r²SCAN gives ZnRuTaO6 (zinc ruthenium tantalum oxide) (space group P42nm, tetragonal) a Ru spin moment magnitude (with SOC) of 1.52 Bohr magnetons.
r²SCAN gives the (100) surface of HfO2 (space group P42/nmc) (ending in half a plane of HfO2 over HfO2) an energy separation of unfilled surface states below the conduction-band bottom of 0.35 eV and a tensile surface stress τ averaged over in-plane directions of 4.5 N/m.
r2SCAN+rVV10 predicts that UO2(O2)·4H2O (space group C2/c, monoclinic) has an rms displacement of U along the a axis at 298 K of 0.099 angstrom, a b-axis RMS displacement of U at 298 K of 0.131 angstrom, a U c-axis RMS displacement at 298 K of 0.079 angstrom, an rms displacement of O along the a axis at 298 K of 0.126 angstrom, a b-axis RMS displacement of O at 298 K of 0.177 angstrom and an O c-axis RMS displacement at 298 K of 0.124 angstrom.
rVV10 predicts that In5GaSe3S3 (space group P3m1, trigonal) has a volume of 28 A^3/atom.
r²SCAN predicts that Y2HfRh3 intermetallic (space group P-3m1, trigonal) has an average Bader volume of Y of 14.0 Å3, an average Bader volume of Hf of 14.5 Å3 and an average Bader volume of Rh of 23.8 Å3.
r2SCAN+rVV10 gives C3H6Br2Cu2N6 (space group P21/m) a N–H nearest-neighbor distance of 1.01 angstrom, a C–N nearest-neighbor distance of 1.33 angstrom, a Cu–N nearest-neighbor distance of 1.98 angstrom and a Cu–Br nearest-neighbor distance of 2.49 angstrom.
r²SCAN gives Ba2CaAlSi2 (barium calcium aluminum silicide) (space group Ibam, orthorhombic) a mean Ba spin magnetic moment including the spin polarization it induces of 0.40 Bohr magnetons.
r²SCAN predicts that BaLaPd4 (space group F-43m) has a Ba-site Vzz of 0.00 ×10²¹ V/m², a La-site Vzz of 0.00 ×10²¹ V/m², a Pd-site Vzz of -12.9 ×10²¹ V/m², a ηQ(Pd) of 0.00, a Pd quadrupolar coupling magnitude of 205 MHz and a frequency of the uppermost Pd NQR line of 61.6 MHz.
r²SCAN gives Al4Si3N8 (space group P3m1, trigonal) an E_form of -1.2 eV/atom.
r2SCAN+rVV10 predicts that FrCuS (space group Cmcm) has a convex hull distance ΔE_hull of 0.0 meV per atom, a density of 5.19 g cm⁻³ and a spin-orbit-corrected formation energy per atom of -0.851 eV/atom.
r2SCAN+rVV10 gives YbOCl (space group R-3m) a C11 of 142 GPa, a C12 of 49.6 GPa, a C13 of 15.9 GPa, a C33 of 42.6 GPa, a C44 of 10.6 GPa and a C14 of 1.5 GPa.
In experiments on Cu3Mg(OH)6Cl2 (P-3m1), a = 6.273, c = 5.747 Å (293 K, diffraction). optB88-vdW gives Cu3Mg(OH)6Cl2 (space group P-3m1) an a-axis lattice constant of 6.267 angstrom and a length of lattice vector c of 5.755 angstrom.
r²SCAN gives Nb3Mn intermetallic (space group P4/nmm, tetragonal) (remark: not the ground state) a density of 8.056 g cm⁻³, a mean nearest-neighbour distance of 2.800 angstrom, an a-axis lattice constant of 3.292 angstrom, a length of lattice vector c of 12.69 angstrom and a ⟨dNN⟩ (Mn site, 14-fold coordination) of 2.947 angstrom.
r2SCAN+rVV10 gives KNa2YBr6 (potassium sodium yttrium bromide) (space group R3, rhombohedral) a basal-plane hole effective mass of 18 m_e and a m*h,∥c of 13 m_e.
r2SCAN+U predicts that SrZnPuO5 (strontium zinc plutonium oxide) (space group C2/c, monoclinic) has a convex hull distance ΔE_hull of 82 meV per atom and a density of 6.49 g cm⁻³.
r²SCAN gives NaLi2GdBi2 intermetallic (space group P-3m1, trigonal) a convex hull distance ΔE_hull of 0.0 meV per atom, an atomization energy per atom of 2.91 eV/atom, a density of 6.91 g cm⁻³ and a spin-orbit-corrected formation energy per atom of -0.753 eV/atom.
r²SCAN predicts that Sr3HfTi2O9 (strontium hafnium titanium oxide) (space group P-3m1, trigonal) has a me* of 0.77 m_e.
SOGGA11 predicts that Zr12In3Ga (space group P4/mmm) has an electronic DOS in a window of about ±0.4 eV centered on the Fermi energy of 0.948 states/eV per atom.
r2SCAN+rVV10 gives DyNiSb (100) covered by Pt (100) a d_min (film–substrate) of 2.45 angstrom and an interface dipole potential of 2.15 eV.
PBEsol predicts that MnCrIr2 intermetallic (space group P2/m, monoclinic) has an E_form of -0.3 eV/atom.
r2SCAN+rVV10 predicts that CsTlPbS2 (cesium thallium lead sulfide) (space group C2/m, monoclinic) has a Cs-site Vzz of -7.56 ×10²¹ V/m², a ηQ(Cs) of 0.35, a Cs quadrupolar coupling magnitude of 0.627 MHz, a frequency of the uppermost Cs NQR line of 0.133 MHz, a Tl-site Vzz of -37.5 ×10²¹ V/m² and a ηQ(Tl) of 0.17.
r²SCAN gives SrCaTi2O6 (strontium calcium titanium oxide) (space group Pmc21, orthorhombic) an E_form of -3.4 eV/atom.
SevenNet-0 (machine-learned potential) gives MgInAlSe4 (magnesium indium aluminum selenide) (space group I-4, tetragonal) an E_form of -0.9 eV/atom.
r2SCAN+rVV10 gives KAgO (211) covered by Bi3Se4 (0001) a d_min (film–substrate) of 2.88 angstrom and an interface dipole potential of 1.44 eV.